| Crystal | Symmetry | Case | observed | Functional | Volume [Å³/atom] |
|---|---|---|---|---|---|
| Mg$_3$Zn$_2$Te$_5$ | No. 119 | - | - | DFT-r2SCAN | 32 |
| Sn3Te2Se | P-3m1 | - | - | DFT-r2SCAN | 30 |
| Ba2Zn3 | Cmcm | - | - | DFT-r2SCAN | 32 |
| β-MnNi | - | - | volume 13.23 Å³/atom (diffraction) | DFT-r2SCAN | 12 |
| CsK$_4$CuSb$_2$ | No. 166 | - | - | r²SCAN+rVV10 | 36 |
| TaTiVN$_3$ | No. 174 | - | - | r²SCAN+SOC | 10 |
| (H3O)Fe2O(AsF6)3F2 | C2/m | - | - | r²SCAN+U+rVV10 | 13 |
| Li5Co3O8 | C2/m | - | - | r²SCAN+U | 8 |
| Ga$_4$Al$_2$P$_3$As$_3$ | No. 115 | - | - | GFN1-xTB (tight binding) | 23 |
| RhRu$_2$Al$_3$ | No. 123 | - | - | vdW-DF-C09 | 13 |
| thortveitite-type Ca$_2$As$_2$O$_7$ | - | - | - | DFT-r2SCAN | 14 |
| C$_{24}$H$_{12}$Cl$_4$N$_4$O$_2$S$_8$ | No. 2 | P = 3 GPa | C24H12Cl4N4O2S8 (P-1) at ambient pressure: volume 13.26 Å³/atom (293 K, diffraction) | DFT (LDA) | 11 |
| V$_2$Sn$_2$S$_3$Se$_5$ | No. 156 | NM calculation | - | rev-vdW-DF2 | 22 |
| HfPdNi$_2$Si$_4$ | No. 6 | +1.2% uniaxial deformation along [001] | - | DFT-PBEsol | 14 |
| Hf$_6$SnGeN$_2$ | No. 12 | 2/2 superlattice | - | PET-OMat-S (machine-learned potential) | 17 |
| NaAg7(P2O7)4 | C2 | - | - | DFT-r2SCAN | 13 |